Simulation summary

| Formula | Space group | Case | measured | Theory | Remark | Result |
|---|---|---|---|---|---|---|
| MnNi4Ga3 | R-3m, No. 166 | - | - | r2SCAN | - | shear modulus 52.8 GPa; Young's modulus 144 GPa; Poisson ratio 0.36; density 8.64 g/cm³; hydrostatic bulk modulus 170 GPa; universal anisotropy index 4.8 |
| NaBiIn4S8 | R3m, No. 160 | - | - | r2SCAN+rVV10 | - | energy above hull 51 meV/atom; cohesive energy 3.55 eV/atom; density 4.63 g/cm³; formation energy with spin-orbit coupling -0.745 eV/atom |
| Ti3Ru3GeSi2 | P-62m, No. 189 | - | - | SevenNet-0 (machine-learned potential) | - | elastic constant C44 42.04 GPa; Poisson's ratio (Hill average) 0.432; longitudinal speed of sound in a polycrystal 5.163 km/s; transverse speed of sound in a polycrystal 1.783 km/s; elastic Debye temperature 246.0 K |
| Y2InS | R3m, No. 160 | - | - | r2SCAN+rVV10 | - | calculated band gap 0.00 eV |
| AgGe2As3 | Cc, No. 9 | hole transport | - | r2SCAN with spin–orbit coupling | The undoped crystal's own electrons and holes change the coefficient by 10 μV/K or more up to 10²⁰ per cm³ at 300 K, up to 10²⁰ at 600 K and up to 10²¹ at 900 K, and the second set's often at heavier doping and lower temperature too. Those values, of which some even have their sign reversed, hang on the overlap, and on giving electrons and holes the same relaxation time. r2SCAN can close a real gap. HSE06 gives these bands no gap | highest power factor over relaxation time (300 K) 1.7 ×10¹⁰ W/(m K² s); highest power factor over relaxation time (600 K) 6.8 ×10¹⁰ W/(m K² s); highest power factor over relaxation time (900 K) 12 ×10¹⁰ W/(m K² s) |
| Zr2Ir5AlB2 | P4/mbm, No. 127 | - | - | r2SCAN | - | volume 13.7 Å³/atom |
| Pt8Zn2Si | C2/m | - | - | r2SCAN | - | electrons per atom (filled shells, Pt 5d) 9.1; band centre from the Fermi level (filled shells, Pt 5d) -3.21 eV; electrons per atom (filled shells, Zn 3d) 10; band centre from the Fermi level (filled shells, Zn 3d) -7.08 eV; electrons per atom (filled shells, Si 3p) 2.7; band centre from the Fermi level (filled shells, Si 3p) -5.43 eV |
| Cs2PbSnI6 | P4/mmm, No. 123 | - | - | r2SCAN+rVV10 | - | band centre from the valence band top (filled shells, Sn 5s) -6.39 eV; electrons per atom (filled shells, Sn 5p) 1.8; electrons per atom (filled shells, I 5p) 5.4; band centre from the valence band top (filled shells, I 5p) -2.77 eV |
| zinc cyanamide (ZnCN2) | R-3m, No. 166 | - | ZnCN2 (I-42d): volume = 13.16 Å³/atom (293 K, diffraction) | rVV10 | - | volume 11.0 Å³/atom |
| SrCuSeF | P4/nmm, No. 129 | - | SrCuSeF (P4/nmm): band gap = 2.8 eV (film, UV-vis-NIR optical transmission) | TPSSh | - | calculated widest gap near the Fermi level 2.127 eV; calculated gap between filled and empty levels 2.127 eV |
| (11-20) SrRhZnIn surface | R3m, No. 160 | 6.6 Å thin film | - | optPBE-vdW | doubtful: it includes the strain energy of another functional's geometry | surface energy 0.83 J/m2 |
| Zr3PdPt2ZnAl2 | Amm2 | - | - | r2SCAN | - | elastic constant (C11) 161 GPa; elastic constant (C12) 152 GPa; elastic constant (C13) 146 GPa; elastic constant (C22) 226 GPa; elastic constant (C23) 104 GPa; elastic constant (C33) 235 GPa |